First-principles data

α-VO(HPO4)·2H2O
functional: r2SCAN+U+rVV10
volume per atom: 9.0 Å3/atom
experiment: volume = 9.51 Å³/atom (diffraction)

Sn2H3CPO3Cl2 in No. 2
functional: r2SCAN+rVV10
volume per atom: 15.9 Å3/atom
experiment: volume = 16.33 Å³/atom (293 K, diffraction)

InLaN4Sc2 in No. 47
functional: PBEsol
volume per atom: 13.4 Å3/atom

AlB2InN4 in No. 25
functional: r2SCAN+SOC
volume per atom: 9.0 Å3/atom

O in Cmcm, started as P-1
functional: HSE06+D3(BJ)
remark: doubtful: it relaxed to a cell whose proportions differ from the given one's by over 8%
volume per atom: 12.8 Å3/atom

AgIn2NaS4 in No. 82
functional: PBEsol
volume per atom: 25.1 Å3/atom

AlLa3S6 in No. 36
functional: r2SCAN+rVV10
volume per atom: 25.9 Å3/atom

tantalum trialuminide in No. 194
functional: PBEsol
volume per atom: 15.8 Å3/atom
experiment: TaAl3 (I4/mmm): volume = 15.75 Å³/atom (293 K, diffraction)